Computed values

crystal & space group & case & experiment & method & remark & top optical phonon [cm⁻¹] \\
\hline
NbGdBa2O6 & Fm-3m & - & - & DFT (r2SCAN) & has imaginary modes; without LO-TO splitting & 808 \\
WUN4 & P4/mmm & (001) biaxial strain, ε = +1% & - & DFT (r2SCAN) & without LO-TO splitting & 743 \\
Cd5Sn3Se8 & R-3m & +1.5% biaxial strain in the (0001) plane & - & PET-OMat-S (machine-learned potential) & without LO-TO splitting & 138 \\
Al8N3As4Sb & P3m1 & - & - & MACE-MPA-0 (machine-learned potential) & doubtful: it relaxed to a cell whose proportions differ from the given one's by over 8%; without LO-TO splitting & 654 \\
ZnBa2O3 & Immm & - & - & BEEF-vdW & without LO-TO splitting & 415 \\
MoVCu2Ge4 & P4mm & - & - & PET-OMAD-S (machine-learned potential) & without LO-TO splitting & 282 \\
TaYO4 & I4_1md & - & TaYO4 (C2/c): highest zone-centre phonon = 825 cm⁻¹ (powder, Raman at room temperature) & SevenNet-0 (machine-learned potential) & without LO-TO splitting & 777 \\
C8H6F3NO & P-1 & external pressure of 1.5 GPa & - & rVV10 & without LO-TO splitting & 3328 \\
Ni5Mn & Cmmm & - & - & DFT (r2SCAN) & without LO-TO splitting & 289 \\
SnZnAgRu & F-43m & - & - & MACE-MPA-0 (machine-learned potential) & without LO-TO splitting & 159 \\
BaCa3Si8 & R32 & - & - & DFT (PBEsol) & without LO-TO splitting & 447 \\
RbGeCl3 & P2_1/m & - & - & r2SCAN+rVV10 & has imaginary modes; without LO-TO splitting & 327 \\
Ag3CuC4N4S4 & P1 & - & - & PET-OMAD-S (machine-learned potential) & without LO-TO splitting & 2148 \\
InCuLa2S5 & Cmc2_1 & - & - & DFT (r2SCAN) & without LO-TO splitting & 319 \\
NbSe & P-6m2 & - & - & hybrid DFT (HSE06) & without LO-TO splitting & 280 \\
Hg7S5SeTe & R3m & - & - & Stillinger-Weber (force field) & without LO-TO splitting & 343 \\
Fe9Co2Pt & P4/mmm & - & - & SevenNet-0 (machine-learned potential) & doubtful: it relaxed to a cell whose proportions differ from the given one's by over 8%; without LO-TO splitting & 271 \\
AgCu3Bi3 & I4mm & - & - & MACE-MPA-0 (machine-learned potential) & without LO-TO splitting & 139 \\
Ag3BiSe4 & I-42m & - & - & PET-OMat-S (machine-learned potential) & without LO-TO splitting & 163 \\
C & Fd-3m & +1.12% shear deformation between [001] and [110] & unstrained C (diamond, Fd-3m): highest zone-centre phonon = 1332 cm⁻¹ (single crystal, T2g, Raman) & DFT (r2SCAN) & without LO-TO splitting & 1339 \\
BaGeAs2O8 & C2/m & (001) biaxial strain, ε = -3% & - & r2SCAN+D3(BJ)-ATM & without LO-TO splitting & 959 \\
Mg4BaGe2Si & P4/mmm & - & - & DFT (PBEsol) & without LO-TO splitting & 287 \\
Ga6PAs5 & C2 & - & - & GFN1-xTB (tight binding) & without LO-TO splitting & 300 \\
ordered CdBeS1.5Se0.5 & R3m & -1% [1-100] uniaxial strain & - & DFT (r2SCAN) & without LO-TO splitting & 615 \\